Simulation summary

| Compound | Symmetry | Case | Functional | Remark | Result | measured |
|---|---|---|---|---|---|---|
| trigonal BaPbAu<sub>2</sub>As<sub>2</sub> | P-3m1 | - | PET-OMat-S (machine-learned potential) | - | incompressibility 56 GPa | - |
| tetragonal LaBiS | P4/nmm | - | r2SCAN meta-GGA | - | resistivity ρ<sub>a</sub> at T = 300 K 9.9 μΩ-cm; electrical resistivity along the c axis at 300 K 250 μΩ-cm | - |
| ZnIn2SnAs4 | I-42m | electrons | r2SCAN with spin–orbit coupling | The undoped crystal's own electrons and holes change the coefficient by 10 μV/K or more up to 10¹⁸ per cm³ at 600 K and up to 10¹⁸ at 900 K, and the second set's often at heavier doping and lower temperature too. Those values hang on the gap, and on giving electrons and holes the same relaxation time. r2SCAN usually makes a gap too narrow. HSE06 gives these bands a gap of 0.49 eV | Seebeck coefficient (1e+18 cm⁻³ doping, 600 K) -123 uV/K; Seebeck coefficient (1e+19 cm⁻³ doping, 600 K) -67 uV/K | - |
| Li2HgBr2I2 | P1 | - | PET-OMat-S (machine-learned potential) | - | frequency of the lowest Γ-point optical mode (negative values denote imaginary frequencies) 34.67 cm-1 | - |
| triclinic C<sub>18</sub>H<sub>8</sub>B<sub>2</sub>N<sub>4</sub>O<sub>4</sub> | P-1 | under 1 GPa pressure | HSEsol | doubtful | electron effective mass m* 2.13 m0 | - |
| orthorhombic lanthanum(III) selenite | Pnma | hydrogen in an interstitial position (H<sub>i</sub>) | r2SCAN with HSE06 band edges | - | (-/+) transition level above the valence band 3.15 eV; (-/+) transition level below the conduction band 1.90 eV | - |
| KAcSn2Se4 | I4/mmm | - | HSE06 hybrid DFT | - | volume per atom 30 Å^3/atom | - |
| rhombohedral MgSc<sub>2</sub>HfO<sub>6</sub> | R3 | - | r2SCAN meta-GGA | - | highest infrared-active longitudinal optical mode frequency 726 cm-1 | - |
| Sr2NbN3 | C2/c | C on N's site, site 4e at 0 0.59 0.25 | r2SCAN with HSE06 band edges | - | number of singly occupied orbitals in the +2 charge state 1; number of singly occupied orbitals in the +1 charge state 0.00; number of singly occupied orbitals in the -1 charge state 0.00 | - |
| trigonal Ba<sub>3</sub>Fe<sub>2</sub>RhO<sub>9</sub> | P-3m1 | - | r2SCAN+U shifted to the HSE06 gap | - | long-wavelength limit of the optical refractive index n<sub>∞</sub> 2.94; high-frequency relative permittivity 8.65; index of refraction at 589 nm 2.99; birefringence in the long-wavelength limit 0.063; birefringence at a wavelength of 589 nm 0.321; energy at which direct absorption first reaches 1 per micrometre 1.28 eV | - |
| rhombohedral K<sub>2</sub>SnGeBr<sub>6</sub> | R3 | - | HSE06 hybrid DFT | - | calculated min. direct gap 2.16 eV; calculated SOC-corrected band gap 1.95 eV; calculated direct band gap with SOC 1.95 eV | - |
| orthorhombic YCoGa<sub>2</sub> | Pnma | - | r2SCAN meta-GGA | - | Ga 4p orbital occupancy per atom 2.3; gallium 4p band centre (filled states only, Fermi level at zero) -3.12 eV | - |
| Mn2RuInN | P4/mmm, #123 | - | HLE17 | - | D(E) averaged from about 0.2 eV below to about 0.2 eV above E<sub>F</sub> 0.757 states/eV per atom; spin polarization ratio near the Fermi energy -16.43 %; maximum local spin moment 3.517 μ_B | - |
| orthorhombic ScTa<sub>2</sub>C<sub>3</sub>(010) | Immm | - | r2SCAN meta-GGA | on (010), O next to Sc, H to C | r2SCAN energy of H<sub>2</sub>O fragments coadsorbed on neighboring sites -0.78 eV | - |
| tetragonal Sc<sub>5</sub>YN<sub>6</sub> | P4/mmm | - | DFT (PBEsol) | - | enthalpy of formation -2.0 eV per atom | - |
| SrWON2 | Pca21 | - | r2SCAN meta-GGA | - | E above hull 6 meV/atom; cohesive energy 6.04 eV per atom; mass per unit volume 8.05 g cm⁻³; E<sub>form</sub> (SOC) -1.586 eV per atom | - |
| rock-salt SrTe | Fm-3m | - | r2SCAN+D3 | - | incompressibility 37 GPa | bulk modulus = 39.5 GPa (powder) |
| PdNb<sub>2</sub>S<sub>6</sub> | - | free-standing 2D crystal | r2SCAN+rVV10 | - | WF 5.8 eV | - |
| P-6m2 WC(10-10) on Pmc21 InGaN2(100) [wurtzite (11-20)] | - | - | r2SCAN+rVV10 | - | shortest interatomic distance across the interface 1.51 Å; interfacial dipole energy 1.11 eV | - |
| tetragonal Ba<sub>2</sub>Ag<sub>3</sub>Zn<sub>4</sub>Sn | P-4m2 | - | r2SCAN meta-GGA | - | L* (CIELAB colour) 86; a* coordinate in CIELAB color space -3; colour coordinate b* 5; C* value in CIELAB color space 6 | - |
| CdAl4P4Se | R3m | - | r2SCAN meta-GGA | - | electron DOS mass m<sub>de</sub> 0.87 m0; effective density of states for electrons at T = 300 K 2e+19 per cm³; gap to the next-higher conduction band 0.50 eV; m<sub>h</sub> 1.2 m0; hole density-of-states effective mass 2.2 m0; valence band effective density of states N<sub>v</sub> at 300 K 8.2e+19 per cm³ | - |
| Y2IrAl | P21/m | - | r2SCAN meta-GGA | - | unscreened free-carrier plasma energy ħω_p 3.11 eV; lowest principal unscreened plasma frequency 2.49 eV; lowest plasmon frequency 13.99 eV; −ε′/ε″ (633 nm) 0.56; solar absorptance of an opaque sample 41 %; visible transmittance T<sub>vis</sub> at a film thickness of 10 nm 37 % | - |
| cubic dititanium carbide(111) | Fd-3m | - | r2SCAN meta-GGA | - | γ<sub>surf</sub> 2.5 J m-2 | - |
| orthorhombic TiMo<sub>3</sub>S<sub>8</sub> | Pmm2 | - | GFN1-xTB (tight binding) | - | D(E) averaged from about 0.4 eV below to about 0.4 eV above E<sub>F</sub> 0.426 states/eV per atom | - |